Simulation summary

We ran r²SCAN on hexagonal CaPd5 (space group P6/mmm) and found that its volume per atom is 17.9 Å³/atom. Experiment gives it a volume of 16.15 Å³/atom (diffraction).
When HgTa2O6 (space group P21/c) is calculated with GGA-PBE, the net spin moment is 0.00 μB per atom.
When orthorhombic SnTe (space group Pnma) is calculated with vdW-DF3-opt2, the E_f is -0.28 eV per atom. As measured, SnTe (Fm-3m) has a formation enthalpy of -61.9 kJ/mol (298.15 K).
When orthorhombic NaH4BO4 (space group Pba2) is calculated with r2SCAN+rVV10, the computed direct gap E_g^dir is 5.83 eV.
We ran the Bethe-Salpeter equation (on r2SCAN's bands) on orthorhombic K2ZrS3 (space group Cmc2_1) (gap: G0W0) and found that its BSE-calculated electron–hole binding energy of the lowest-lying spin-singlet exciton is 0.690 eV, its energy spacing from the lowest singlet (S_1) to the first bright excitonic state is 0.000 meV, its total oscillator strength per unit volume of the lowest-energy bright exciton is 0.47 per nm³, its f_osc (first bright exciton, optimal polarization) is 1.4 per nm³ and its exciton singlet–triplet splitting is 72.0 meV.
When a tetragonal Ti4CN3(110) slab (space group P4/mmm) (8.5-Å-thick slab) is calculated with GGA-PBEsol, the surface energy γ is 1.55 J/m^2.
We ran PET-OMAD-S (machine-learned potential) on bcc K (pressurized to 2 GPa) and found that its stiffness matrix element C11 is 6.76 GPa, its stiffness matrix element C12 is 11.01 GPa and its stiffness matrix element C44 is -0.23 GPa. Experiment gives K (Im-3m) at ambient pressure a C12 of 3.15 GPa (single crystal, 298 K). Experiment gives K (bcc, Im-3m) at ambient pressure a C11 of 3.71 GPa (single crystal, 295 K, adiabatic). Experiment gives K (cubic, Im-3m) at ambient pressure a C44 of 1.88 GPa (single crystal, 295 K).
When orthorhombic MgPtBr6 (space group Pnn2) is calculated with r2SCAN+rVV10, the ρ_calc is 5.36 g cm⁻³ and the E_coh per atom is 2.94 eV per atom.
We ran GGA-PBE on hexagonal K2Ga6Ge (space group P6/m) and found that its volume per atom is 33.6 Å³/atom.
We ran GGA-PBEsol on MoSi2-type Ti2Pd (under biaxial strain of +1.5% in the (001) plane, other dimensions fixed) and found that its ρλ figure of merit for basal-plane transport is 10.24 10⁻¹⁶ Ω m², its c-axis resistivity–mean free path product is 14.42 10⁻¹⁶ Ω m², its energy difference ΔE with respect to the unstrained lattice is 7.418 meV per atom and its average in-plane stress (tensile positive) is 4.947 GPa.
We ran revPBE on tetragonal ZrTi2NbN4 (space group P4mm) and found that its N(E) within ~0.2 eV of E_F is 0.431 states/eV per atom.
When trigonal MgGeN2 (space group P3m1) (+3% isotropic strain within the (0001) plane) is calculated with GGA-PBEsol, the Debye temperature from elastic constants is 570.3 K.
We ran r2SCAN+rVV10 on hexagonal RbNiBr3 (space group P6_3/mmc) and found that its ρ_calc is 4.53 g cm⁻³, its energy relative to competing phases is -22 meV per atom and its E_coh per atom is 3.27 eV per atom.
We ran PBE+D3(BJ) on rhombohedral CdCl2 (space group R-3m) and found that its cell parameter a is 3.858 Å and its lattice constant c is 17.46 Å. When CdCl2 (R-3m) is measured, a = 3.854 Å (CdCl2 type).
We ran r²SCAN on rhombohedral Nb4W5Sn (space group R-3m) (nonmagnetic calculation) and found that its volume per atom is 17.1 Å³/atom.
When Tl6TeS2 (space group P31m) is calculated with r²SCAN, the high-frequency relative permittivity is 12.91.
When Re2P (space group Pnma) (no spin) is calculated with r²SCAN, the ρ_calc is 16.37 g cm⁻³, the E_coh per atom is 6.46 eV per atom and the N(E_F) is 0.42 per eV per atom. In experiments on Re2P (Pnma), the density is 16.387 g/cm³ (X-ray).
We ran r2SCAN+rVV10 on B3 BeSe and found that its low-frequency dielectric constant is 7.4.
We ran r²SCAN on cubic ZrRu3C (space group Pm-3m) and found that its ρ(300 K) for 8 nm × 8 nm wire from r2SCAN is 36.9 uOhm cm.
When orthorhombic Li2FeO3 (space group Fddd) is calculated with r2SCAN+U, the volume per atom is 8.6 Å³/atom.
We ran r2SCAN+rVV10 on triclinic K2Cd(SeO4)2·2H2O (space group P-1) and found that its net spin moment is 0.00 μB per atom.
When CaMg2Ge2 (space group I4/mmm) is calculated with r²SCAN, the computed bandgap is 0.00 eV.
When CrSnO2F (space group P4mm) is calculated with r2SCAN+rVV10, the E_f is -2.10 eV per atom.
We ran r2SCAN+U on monoclinic NaNi2O4 (space group P2_1/m) and found that its ρ_calc is 4.42 g cm⁻³ and its energy relative to competing phases is -12 meV per atom.